Computed values

Calculations on Co3Mo (space group P-6m2, #187) with r2SCAN (remark: doubtful) yield a volume per atom of 12.1 Å^3/atom. In the lab, Co3Mo (P63/mmc) shows a volume of 11.69 Å³/atom (diffraction).

With HSE06 with spin–orbit coupling, we obtain for the Si1−xGex (x = 0.1875)/Si1−xGex (x = 0.625) interface, strained to Si0.75Ge0.25 (001) a CBM of Si0.375Ge0.625 relative to Si0.8125Ge0.1875 of 0.240 eV, a VBM of Si0.8125Ge0.1875 relative to Si0.375Ge0.625 of -0.433 eV, a calculated band gap of Si0.8125Ge0.1875 of 1.01 eV and a calculated band gap of Si0.375Ge0.625 of 0.814 eV.

Calculations on LiMnO4·3H2O (space group P6_3mc, #186) with r2SCAN+rVV10 yield a vibrational Helmholtz energy A_vib at 50 K of 170 meV atom⁻¹, a vibrational Helmholtz energy A_vib at 100 K of 168 meV atom⁻¹, a vibrational Helmholtz energy A_vib at 200 K of 161 meV atom⁻¹, a vibrational Helmholtz energy A_vib at 298 K of 148 meV atom⁻¹, a vibrational Helmholtz energy A_vib at 600 K of 80 meV atom⁻¹ and a vibrational Helmholtz energy A_vib at 1000 K of -54 meV atom⁻¹.

Calculations on K2CaH4 (space group I4/mmm) with PBEsol (remark: without LO-TO splitting) yield a maximum zone-center phonon frequency (no LO-TO splitting) of 1287 1/cm.

With r2SCAN, we obtain for a chemically disordered alloy of RuAl1−xHfx (x = 0.767) (space group Pm-3m, #221) a mean nearest-neighbour Ru–Al distance of 2.73 Å and a mean nearest-neighbour Ru–Hf distance of 2.76 Å.

Calculations on a silver-on-nickel substitution in AlNi2Ti2 (space group P4/mbm, #127) (site fraction 1/12) with BEEF-vdW yield a D(E) averaged from about 0.4 eV below to about 0.4 eV above EF of 0.748 states/eV per atom.

Calculations on Ru6HfCaB4 (space group Pmmm, #47) with r2SCAN yield a worst-axis ρ0λ of 19.6 ×10⁻¹⁶ Ω m².

Calculations on MgCuLiS2 (space group Pccm, #49) with r2SCAN yield a distance to the convex hull of 87 meV atom⁻¹, an E_coh of 3.72 eV per atom and a volumetric mass density of 2.74 g/cm^3.

Calculations on Co2WHf3Ge3 (space group Amm2, #38) with SevenNet-0 (machine-learned potential) (remark: doubtful: it relaxed to a cell whose proportions differ from the given one's by over 8%) yield a G_Hill of 42.29 GPa, a polycrystalline Young's modulus (Hill) of 117.3 GPa, a polycrystalline Poisson's ratio ν (Hill average) of 0.387, an isotropic aggregate VP of 4.347 km/s, a speed of sound (shear waves, polycrystal) of 1.867 km/s and a Debye characteristic temperature from elastic data of 249.0 K.

Calculations on the (42-1) surface plane of Ru3Cu2O8 (space group C2/m, #12) (outermost layer Cu, subsurface Ru3O8) with r2SCAN yield a surface energy of 1.10 J m⁻².

Calculations on SrRuP2O8 (space group C2/m, #12) with r2SCAN yield a DOS effective mass md* of the conduction band of 15 m_0, an effective density of states in the conduction band at 300 K of 1.5e+21 cm^-3, a separation between the lowest conduction band and the next one of the same spin of 0.02 eV, an effective mass of a hole (m*h) of 8.4 m_0, a hole density-of-states effective mass of 8.1 m_0 and a 300 K effective density of valence-band states NV of 5.8e+20 cm^-3.

Calculations on CoB4O6F2 (space group P-3, #147) with r2SCAN+U+rVV10 yield a ΔHf of -2.55 eV per atom.

Calculations on Ba2Mn5N5 (space group I4/m) with r2SCAN yield a bulk modulus K of 67 GPa.

With r2SCAN, we obtain for Au2Nb3 (space group I4/mmm, #139) a net magnetic moment μ of 0.00 μB/atom.

Calculations on GaPt6Fe5 (space group Immm, #71) with r2SCAN yield a Fe 3d orbital occupancy per atom of 6.5, an occupied Fe 3d band centre relative to EF of -3.49 eV, a Pt 5d orbital occupancy per atom of 9.0, an occupied Pt 5d band centre relative to EF of -3.95 eV, a Ga 4s orbital occupancy per atom of 1.3 and an occupied Ga 4s band centre relative to EF of -7.70 eV.

With HSE06, we obtain for MgBiO3 (space group R3, #146) a calculated direct band gap of 2.63 eV and a calculated SOC-corrected band gap of 1.98 eV.

Calculations on ZnAuNi (space group Cm, #8) with r2SCAN yield an imaginary dielectric function ε2 (interband only) at 0.5 eV of 38, an imaginary dielectric function ε2 (interband only) at 0.75 eV of 36, an imaginary dielectric function ε2 (interband only) at 1 eV of 34, an imaginary dielectric function ε2 (interband only) at 1.25 eV of 28, an imaginary dielectric function ε2 (interband only) at 1.5 eV of 22 and an imaginary dielectric function ε2 (interband only) at 2 eV of 18.

Calculations on NbHoO4 (space group C2/c, #15) with r2SCAN yield a mean on-site force constant Φii of Ho of 220 N/m, a mean on-site force constant Φii of Nb of 600 N/m and a mean on-site force constant Φii of O of 226 N/m.

Calculations on NbP(101) on top of Ta2GaC(0001) with r2SCAN+rVV10 yield a work of interfacial separation of 4.45 J m⁻², a minimum interfacial distance of 2.38 Å and a CPD of -0.54 eV.

Calculations on the (001) surface plane of CrLa2N4 (space group Pnma, #62) (outermost layer La, subsurface 2 N) with r2SCAN yield a shift of the outer La atoms toward the vacuum, relative to the slab midplane of -0.21 Å.

With r2SCAN+rVV10, we obtain for NpBiBr6 (space group C2/m, #12) an electric field gradient Vzz at Bi of 10.5 ×10²¹ V/m², an asymmetry parameter of the electric field gradient at Bi of 0.06, a Bi quadrupolar coupling constant CQ (absolute value) of 107 MHz and a highest Bi NQR frequency of 17.8 MHz.

Calculations on ordered InP0.2Sb0.8 (space group R3m, #160) ((0001) plane strained biaxially by +3%, remaining dimensions unchanged) with PBEsol yield a lowest q = 0 optical phonon frequency ν_opt (minus sign if imaginary) of 26.12 1/cm.

Calculations on RbReH2Cl8 (space group P-1) with r2SCAN+rVV10 yield a Re quadrupolar coupling constant CQ (absolute value) of 826 MHz, a highest Re NQR frequency of 248 MHz, an electric field gradient Vzz at H of 2.17 ×10²¹ V/m², an asymmetry parameter of the electric field gradient at H of 0.01, a H quadrupolar coupling constant CQ (absolute value) of 0.150 MHz and a highest H NQR frequency of 0.113 MHz.

Calculations on BaSrGa2Ge2 (space group P63/mmc) with r2SCAN yield an average imaginary part of the interband relative permittivity (800–2500 nm) of 15.